DFT results

Y2PtTe (R-3m)
functional: r2SCAN+rVV10
⟨q_Bader⟩(Y): 1.76 e
⟨q_Bader⟩(Pt): -2.14 e
⟨q_Bader⟩(Te): -1.39 e

Y2Re3In (P63/mmc)
functional: r2SCAN
ρ: 11.99 g/cm^3
atomization energy per atom: 5.74 eV per atom
N(EF): 0.586 per eV per atom

Ca2In2S5 (P-3m1), (0001) plane strained biaxially by +1.6%
functional: LDA
calculated minimum vertical band gap: 0.506 eV

CaSn2O5 (Cmcm), electrons
functional: HSE06 with spin–orbit coupling
900 K Seebeck coefficient when doped to 1e+18 carriers per cubic centimeter: -484 μV/K
900 K Seebeck coefficient when doped to 1e+19 carriers per cubic centimeter: -289 μV/K
900 K Seebeck coefficient when doped to 1e+20 carriers per cubic centimeter: -119 μV/K

Bi_Si substitutional impurity at the Ti5Si3(0001)∥Si(111) interface, areal density 1.95 × 10¹⁴ cm⁻²
functional: r2SCAN
remark: a nearly equal site gives another shift; an idealized interface; this method failed its lab check
change in n-type Schottky barrier height (doped − undoped): -0.22 eV

LiNi3 (Pm-3m)
functional: r2SCAN
ρ: 7.22 g/cm^3
ΔE vs. competing phases: 70 meV per atom
atomization energy per atom: 3.81 eV per atom
N(EF): 0.60 per eV per atom

2H-WS2 (P63/mmc), Nb on W's site next to a vacancy of W
functional: HSE06
remark: Nb_W–v_W(-3) may not be converged; shallow levels aren't counted
lowest stable charge state: -3 e

Ca4GeP4 (P42/nmc), substitutional Li impurity at the Ca site
functional: r2SCAN with HSE06 band edges
remark: further charges may be stable
no. of unpaired e⁻ (charge 0): 1
no. of unpaired e⁻ (charge -1): 0.00

BaSrYWO6 (P-1)
functional: r2SCAN+U
splitting between the top valence band and the next same-spin band: 0.00 eV

CrCoIr2 (Cmcm), Ir-193 Mossbauer data
functional: r2SCAN
Ir IS vs. Ir metal: 0.79 mm/s

La2RhIn (Pnma)
functional: r2SCAN
shortest La–Rh distance: 2.85 Å
shortest Rh–In distance: 2.97 Å

TaRu(101)/ZnWO4(010)
functional: r2SCAN+rVV10 with HSE06 band edges
remark: this method failed a lab check: a barrier's change between two metals on one substrate
Schottky barrier Φn: 0.295 eV
Schottky barrier Φp: 4.05 eV

CF3I (Cmce), at a pressure of 1 GPa
functional: r2SCAN+D3(BJ)
cell length a: 6.799 Å
cell length b: 5.634 Å
lattice parameter c: 19.29 Å
ρ: 3.522 g/cm^3
mean distance to the closest neighbouring atom: 1.496 Å
smallest first-neighbour distance of carbon: 1.328 Å
experiment: CF3I (Cmce): a = 7.535, b = 5.849, c = 19.323 Å (130 K, high-resolution neutron powder diffraction, on the paper's own axes)

ZrReSe4 (C2/m), ultrathin sheet, 1L nanosheet
functional: r2SCAN+rVV10
remark: doubtful: the cells may differ in a second way, such as a distortion that only some of them made, so their differences needn't come from the stated change
cleavage energy Ecl: 0.4 J/m2

RuIr2Co (I-4m2), substitutional Pt impurity at the Ru site, dopant: Pt, 12.5%
functional: r2SCAN+rVV10
remark: doubtful: the cells may be in different spin or electronic states, so their differences needn't come from the stated change
density of states within about 0.4 eV of the Fermi energy: 0.949 states/eV per atom

WSeS (P-3m1), substitutional Pm impurity at the W site
functional: r2SCAN+rVV10 with HSE06 band edges
remark: further charges may be stable
emission FWHM at 300 K for electron capture in charge state 0: 0.15 eV

LaAg2MnCl8 (P-1)
functional: r2SCAN+U+rVV10
electron effective mass along an axis tilted 5 degrees from [110]: 2.0 m₀
electron effective mass along an axis tilted 8 degrees from [1−10]: 27 m₀

Bi2MnInO6 (P1)
functional: r2SCAN+U
band-gap shift per unit pressure: -34.6 meV/GPa
calculated hydrostatic deformation potential of the gap (dE_g/dlnV): 2.85 eV
calculated V(∂Eg^dir/∂V): 1.79 eV
d ln μ/d ln V of the magnetic moment μ: 0.13
modulus of hydrostatic compression: 82.4 GPa

CsBiHgS3 (Cmcm)
functional: HSEsol
magnetic moment per atom: 0.0 μB per atom

CdAlBiTe (R3m), (11-20) surface, top layer CdAlBiTe, then CdAlBiTe
functional: r2SCAN+rVV10
change in distance of the outermost Cd atoms from the slab midplane on relaxation: -0.53 Å
change in distance of the outermost Al atoms from the slab midplane on relaxation: -0.63 Å
change in distance of the outermost Bi atoms from the slab midplane on relaxation: 0.29 Å
change in distance of the outermost Te atoms from the slab midplane on relaxation: 0.26 Å

CrHfF6 (I4/mmm), at a pressure of 3 GPa
functional: PBEsol+DMFT
largest screened d-shell local moment in the paramagnetic phase: 3.911 Bohr magnetons
largest equal-time local magnetic moment of any d shell: 3.934 Bohr magnetons

BiInSe2 (R-3m)
functional: r2SCAN+rVV10
average volume of bismuth atoms by Bader partitioning: 24.9 Å3
average volume of indium atoms by Bader partitioning: 25.6 Å3
average volume of selenium atoms by Bader partitioning: 30.8 Å3

Cd2SeTe (P3m1)
functional: r2SCAN
lowest ω_opt(Γ) (< 0 if imaginary): 19.38 cm⁻¹
Tr(κL)/3 at 300 K: 3.672 W/(m·K)
lattice thermal conductivity perpendicular to the c axis at 300 K: 3.972 W/(m·K)
average lattice thermal conductivity of the isotopically pure crystal at 300 K: 3.715 W/(m·K)

AuCrF3 (P-1)
functional: r2SCAN+U
remark: the magnetic order is undecided
max. atomic moment: 2.51 Bohr magnetons
spontaneous magnetization: 0.01 T
modulus of the electron spin polarization P(EF): 12 %
ferromagnetic stabilization energy relative to the lowest competing magnetic order: -5 meV per magnetic atom

Ni3Cu (Cmmm)
functional: r2SCAN
elastic shear modulus: 88.5 GPa
elastic modulus (E): 232 GPa
Poisson ratio: 0.31
ρ: 9.29 g/cm^3
modulus of hydrostatic compression: 205 GPa
elastic anisotropy (universal index): 1.3

WMoSe4 (P-6m2), W monovacancy, in the growth limit that most favours this defect
functional: r2SCAN+rVV10 with HSE06 band edges
remark: further charges may be stable
energy of defect formation with the Fermi level at the gap centre: 3.30 eV

BaIn4Se7 (Pmn21)
functional: r2SCAN+rVV10
electron effective mass for density of states calculations: 0.20 m₀
conduction-band effective DOS at 300 K: 2.2e+18 cm^-3
energy difference between the first and second conduction bands: 0.25 eV
mh*: 1.1 m₀
density of states effective mass of holes: 2.3 m₀
effective density of states for holes at T = 300 K: 8.6e+19 cm^-3

SrLaGaO4 (I4mm), La on the Sr site, in the growth limit that most favours this defect
functional: r2SCAN with HSE06 band edges
remark: further charges may be stable
defect formation energy at the valence band maximum (q = +1): -3.15 eV
defect formation energy at the valence band maximum (q = 0): 1.62 eV

BiCr2IrO8 (Cmmm)
functional: r2SCAN+U
d ln μ/d ln V of the magnetic moment μ: 0.63
modulus of hydrostatic compression: 208 GPa

LiBiIn4S8 (R3m)
functional: r2SCAN
shortest Li–S distance: 2.47 Å
shortest In–S distance: 2.50 Å
shortest Bi–S distance: 2.71 Å

BeSe (R3m)
functional: HSE06+D3
calculated min. direct gap: 5.10 eV
calculated SOC-corrected band gap: 3.56 eV
ρ: 4.46 g/cm^3
ΔE vs. competing phases: -927 meV per atom
experiment: BeSe (F-43m): band gap = 4.2 eV; BeSe (zincblende, F-43m): smallest direct gap = 5.5 eV (direct gap at zone centre), density = 4.32 g/cm³ (calculated density)

ZrNiGa (P-62m)
functional: r2SCAN
volume-normalized absorption cross section of a small nanosphere in water (400–700 nm): 11 μm²/μm³
volume-normalized absorption cross section of a small nanosphere in water (700–1350 nm): 3.5 μm²/μm³